## La₂Rh₁₂Si₇ (P-6)
r2SCAN results
colour parameter L*: 79
a*: 0.00
b*: 4
C* (CIELAB color): 4

## BaHgNiF₆ (P-31c)
HSE06 results
theoretical energy band gap: 4.20 eV

## Ba₇Ti₆O₁₉ (C2/m)
HSE06 results
theoretical direct band gap: 3.81 eV

## R3m GeTe(11-20) on I-42d CaGeN2(100)
r2SCAN+rVV10 results
W_sep: 1.30 J/m²
minimum distance across the interface d_min: 1.85 Å
interface dipole barrier: -0.0258 eV

## SrZr3N4 (P63/mmc)
r2SCAN results
volume per atom: 13.2 Å^3/atom

## Ag₄SnBi (F-43m)
HISS results
remark: without LO-TO splitting
highest optical phonon frequency at Γ: 208 cm^-1

## ZnGeP₂(110) [I-42d] covered by CaMg₂Sb₂(0001) [P-3m1]
r2SCAN+rVV10 results
W_sep: 0.86 J/m²
minimum distance across the interface d_min: 2.44 Å
interface dipole barrier: -1.83 eV

## CaZr4(PO4)6 (R-3)
r2SCAN+SOC results
hole-band spin splitting: 0.00 meV
spin-splitting coefficient α_VB: 0.00 eV Å
magnitude of the conduction-band spin splitting: 0.00 meV
conduction-band spin-splitting coefficient α: 0.00 eV Å

## Zr₃NiRhCuAl₃ (P-6)
r2SCAN results
Fermi-level density of states: 0.31 per eV per atom

## VO(PO4) (P42/mbc)
r2SCAN results
density: 3.01 g/cm^3

## MgVPt₆ (P4/mmm)
r2SCAN results
magnitude of C_Q(V): 2.54 MHz
highest ν_NQR(V): 0.544 MHz

## chalcopyrite ZnGeSb₂, p-type conduction
HSE06+SOC results
thermoelectric power at 300 K and a carrier density of 1e+18 cm⁻³: 370 uV/K
thermoelectric power at 300 K and a carrier density of 1e+19 cm⁻³: 188 uV/K
thermoelectric power at 300 K and a carrier density of 1e+20 cm⁻³: 63 uV/K

## C₁₄H₂₀O₂ (P-1)
r2SCAN+rVV10 results
stiffness matrix element C11: 16.9 GPa
stiffness matrix element C12: 12.6 GPa
stiffness matrix element C13: 13.4 GPa
stiffness matrix element C22: 22.6 GPa
stiffness matrix element C23: 14.4 GPa
stiffness matrix element C33: 17.9 GPa

## HgGaSeBr (P3m1)
r2SCAN+rVV10 results
average partial charge on mercury by Bader partitioning: 0.02 e
average partial charge on gallium by Bader partitioning: 1.15 e
average partial charge on selenium by Bader partitioning: -0.70 e
average partial charge on bromine by Bader partitioning: -0.47 e

## 2H-WSe₂, V_W-N_Se complex
r2SCAN results
remark: N_Se–v_W(0) is lower with its parts further apart
pairing energy for N_Se⁰ + V_W⁰ -> (N_Se-V_W)⁰ (positive if bound): -0.24 eV

## zinc-blende SiGe (F-43m), vacancy of Si next to interstitial H, an ordered alloy
HSE06 results
magnetic moment (q = +1): 0 μ_B
magnetic moment (q = 0): 1 μ_B
magnetic moment (q = -2): 1 μ_B
magnetic moment (q = -3): 0 μ_B

## bixbyite In₂O₃, Mg_In-Al_In complex
r2SCAN results
pairing energy for Al_In⁰ + Mg_In⁰ -> (Al_In-Mg_In)⁰ (positive if bound): 0.10 eV
pairing energy for Al_In⁰ + Mg_In⁻ -> (Al_In-Mg_In)⁻ (positive if bound): -0.06 eV

## Ba₃Au₃Ga₂ (Cmcm)
r2SCAN results
heat of formation: -0.67 eV per atom

## Sc₂MnRh₅B₂ (P4/mbm)
r2SCAN results
modulus of elasticity in shear: 95.2 GPa
modulus of elasticity: 246 GPa
transverse contraction ratio: 0.29
density: 8.53 g/cm^3
K: 199 GPa
A_U: 0.05

## Ga₂SiN₃ (I-4m2)
r2SCAN results
heat of formation: -0.44 eV per atom

## Ag₄Cu, (001) slab, about 9 Å thick ({111} on the underlying cubic axes), with Zn for the outermost Ag
WC results
workfunction: 4.23 eV

## Cs₃CuF₆ (P-1), at 4 GPa
PET-OMat-S (machine-learned potential) results
volume per atom: 19.4 Å^3/atom

## perovskite TbMnO₃
PBE results
remark: without LO-TO splitting
highest optical phonon frequency at Γ: 619 cm^-1
experiment: highest zone-centre phonon = 644.4 cm⁻¹ (orthorhombic perovskite, single crystal, 300 K, far-infrared reflectivity)

## β-Al₁.₅In₀.₂₅Ga₀.₂₅O₃/β-Ga₁.₂₅Al₀.₇₅O₃ heterojunction, pseudomorphic on β-Ga₂O₃(010)
a dielectric-dependent hybrid+SOC results
E_c(second layer) - E_c(first layer): -0.198 eV
theoretical band gap of the first layer: 6.176 eV
theoretical band gap of the second layer: 5.781 eV